{"compound": "Zr3Cu2Zn", "space_group": "Fd-3m", "method": "DFT-r2SCAN", "shear modulus [GPa]": 38.6, "modulus of elasticity in tension [GPa]": 104, "Poisson's ratio (μ)": 0.35, "mass per unit volume [g/cm3]": 7.43, "bulk modulus under hydrostatic loading [GPa]": 118, "universal elastic anisotropy index": 0.31}
{"compound": "MgZn4Ga2", "space_group": "P-1", "method": "DFT-r2SCAN", "shear modulus [GPa]": 21.3, "modulus of elasticity in tension [GPa]": 57.1, "Poisson's ratio (μ)": 0.34, "mass per unit volume [g/cm3]": 6.14, "bulk modulus under hydrostatic loading [GPa]": 54.6, "universal elastic anisotropy index": 3.1}
{"compound": "Ga2GeO5", "space_group": "Cmcm", "method": "DFT-r2SCAN", "shear modulus [GPa]": 81.2, "modulus of elasticity in tension [GPa]": 215, "Poisson's ratio (μ)": 0.33, "mass per unit volume [g/cm3]": 5.67, "bulk modulus under hydrostatic loading [GPa]": 207, "universal elastic anisotropy index": 0.62, "experiment": "Ga2GeO5 (Pnnm): density 4.98 g/cm³"}
{"compound": "Nd3AgSiS7", "space_group": "P63", "method": "r2SCAN+rVV10", "shear modulus [GPa]": 39, "modulus of elasticity in tension [GPa]": 99}
{"compound": "Ca2Ni2Al", "space_group": "Immm", "method": "DFT-r2SCAN", "shear modulus [GPa]": 30.7, "modulus of elasticity in tension [GPa]": 77.9, "Poisson's ratio (μ)": 0.27, "mass per unit volume [g/cm3]": 3.79, "bulk modulus under hydrostatic loading [GPa]": 55.2, "universal elastic anisotropy index": 0.24}
{"compound": "Mg9In4", "space_group": "I4/m", "method": "DFT-r2SCAN", "shear modulus [GPa]": 20.5, "modulus of elasticity in tension [GPa]": 53.3, "Poisson's ratio (μ)": 0.30, "mass per unit volume [g/cm3]": 3.86, "bulk modulus under hydrostatic loading [GPa]": 44.8, "universal elastic anisotropy index": 0.09}
{"compound": "Ti3Mo", "space_group": "Immm", "method": "DFT-r2SCAN", "shear modulus [GPa]": 53.2, "modulus of elasticity in tension [GPa]": 141, "Poisson's ratio (μ)": 0.33, "mass per unit volume [g/cm3]": 5.98, "bulk modulus under hydrostatic loading [GPa]": 135, "universal elastic anisotropy index": 0.08}
{"compound": "HfZr2CoRh2Al3", "space_group": "Amm2", "method": "DFT-r2SCAN", "shear modulus [GPa]": 54.7, "modulus of elasticity in tension [GPa]": 147, "Poisson's ratio (μ)": 0.34, "mass per unit volume [g/cm3]": 7.89, "bulk modulus under hydrostatic loading [GPa]": 157, "universal elastic anisotropy index": 1.7}
{"compound": "LaNiRhGa2", "space_group": "P4/nmm", "method": "DFT-r2SCAN", "shear modulus [GPa]": 40.3, "modulus of elasticity in tension [GPa]": 108, "Poisson's ratio (μ)": 0.34, "mass per unit volume [g/cm3]": 8.14, "bulk modulus under hydrostatic loading [GPa]": 115, "universal elastic anisotropy index": 0.06}
{"compound": "Yb2Ge", "space_group": "Pnma", "method": "DFT-r2SCAN", "shear modulus [GPa]": 22.3, "modulus of elasticity in tension [GPa]": 57.1, "Poisson's ratio (μ)": 0.28, "mass per unit volume [g/cm3]": 9.01, "bulk modulus under hydrostatic loading [GPa]": 39.3, "universal elastic anisotropy index": 1.7}
{"compound": "ZrRh4Zn2Sn", "space_group": "P4/mmm", "method": "DFT-r2SCAN", "shear modulus [GPa]": 66.2, "modulus of elasticity in tension [GPa]": 178, "Poisson's ratio (μ)": 0.34, "mass per unit volume [g/cm3]": 10.3, "bulk modulus under hydrostatic loading [GPa]": 191, "universal elastic anisotropy index": 1.5}
{"compound": "HgSn2Ge4SiAs2", "space_group": "I-4m2", "method": "DFT-r2SCAN", "shear modulus [GPa]": 33, "modulus of elasticity in tension [GPa]": 85}
{"compound": "Ti2TaV2B6", "space_group": "Cmmm", "method": "DFT-r2SCAN", "shear modulus [GPa]": 232, "modulus of elasticity in tension [GPa]": 540, "Poisson's ratio (μ)": 0.16, "mass per unit volume [g/cm3]": 7.01, "bulk modulus under hydrostatic loading [GPa]": 266, "universal elastic anisotropy index": 0.11}
{"compound": "half-Heusler magnesium silver antimonide", "method": "DFT-r2SCAN", "shear modulus [GPa]": 19.1, "modulus of elasticity in tension [GPa]": 51.2, "Poisson's ratio (μ)": 0.34, "mass per unit volume [g/cm3]": 5.71, "bulk modulus under hydrostatic loading [GPa]": 54.5, "universal elastic anisotropy index": 0.47, "experiment": "MgAgSb (I-4c2): Young's modulus 55 GPa (polycrystal, nanostructure, indentation)"}
{"compound": "Ra2ZrS4", "space_group": "I4/mmm", "method": "DFT-r2SCAN", "shear modulus [GPa]": 30, "modulus of elasticity in tension [GPa]": 77}
{"compound": "Ni6Ge2B", "space_group": "P-62m", "method": "DFT-r2SCAN", "shear modulus [GPa]": 75.5, "modulus of elasticity in tension [GPa]": 202, "Poisson's ratio (μ)": 0.34, "mass per unit volume [g/cm3]": 8.82, "bulk modulus under hydrostatic loading [GPa]": 206, "universal elastic anisotropy index": 1.1}
{"compound": "Sc6Se5S", "space_group": "C2/m", "method": "DFT-r2SCAN", "shear modulus [GPa]": 51.3, "modulus of elasticity in tension [GPa]": 128, "Poisson's ratio (μ)": 0.25, "mass per unit volume [g/cm3]": 4.80, "bulk modulus under hydrostatic loading [GPa]": 84.4, "universal elastic anisotropy index": 0.39}
{"compound": "kyawthuite (bismuth antimonate)", "method": "DFT-r2SCAN", "shear modulus [GPa]": 64.3, "modulus of elasticity in tension [GPa]": 159, "Poisson's ratio (μ)": 0.23, "mass per unit volume [g/cm3]": 8.31, "bulk modulus under hydrostatic loading [GPa]": 84.2, "universal elastic anisotropy index": 2.2}
{"compound": "KH2PO3S", "space_group": "Cm", "method": "DFT-r2SCAN", "shear modulus [GPa]": 14.9, "modulus of elasticity in tension [GPa]": 37.4, "Poisson's ratio (μ)": 0.26, "mass per unit volume [g/cm3]": 2.20, "bulk modulus under hydrostatic loading [GPa]": 25.0, "universal elastic anisotropy index": 0.99}
{"compound": "Nb4Sb3Se4S4", "space_group": "P-1", "method": "r2SCAN+rVV10", "shear modulus [GPa]": 16, "modulus of elasticity in tension [GPa]": 42}
{"compound": "Zr2NiSiP", "space_group": "P63/mmc", "method": "DFT-r2SCAN", "shear modulus [GPa]": 77.7, "modulus of elasticity in tension [GPa]": 200, "Poisson's ratio (μ)": 0.28, "mass per unit volume [g/cm3]": 6.01, "bulk modulus under hydrostatic loading [GPa]": 151, "universal elastic anisotropy index": 0.65}
{"compound": "SrMg9Ga2", "space_group": "I41/amd", "method": "DFT-r2SCAN", "shear modulus [GPa]": 22.5, "modulus of elasticity in tension [GPa]": 56.7, "Poisson's ratio (μ)": 0.26, "mass per unit volume [g/cm3]": 2.65, "bulk modulus under hydrostatic loading [GPa]": 39.6, "universal elastic anisotropy index": 0.07}
{"compound": "C13H14Cl2N4OZn", "space_group": "P2/c", "method": "r2SCAN+rVV10", "shear modulus [GPa]": 5.7, "modulus of elasticity in tension [GPa]": 15.1, "Poisson's ratio (μ)": 0.33, "mass per unit volume [g/cm3]": 1.79, "bulk modulus under hydrostatic loading [GPa]": 14.4, "universal elastic anisotropy index": 2.4}
{"compound": "Hf3C2Sb", "space_group": "P63/mmc", "method": "DFT-r2SCAN", "shear modulus [GPa]": 91, "modulus of elasticity in tension [GPa]": 233}